{"formula": "WOI2", "sg": "C2/m", "xc": "r2SCAN+rVV10", "E_form [eV atom⁻¹]": -0.85}
{"formula": "tetragonal GeO2", "xc": "HSE06", "calculated VBM–CBM gap [eV]": 3.65, "measured": "band gap = 4.68 eV (rutile, 10 K, optical absorption)"}